Cl3Mn (space group #12) by r2SCAN+U => volume 24.8 Å³ per atom
rocksalt SSr by TPSS => volume 27.7 Å³ per atom [measured: volume 27.14 Å³/atom (diffraction)]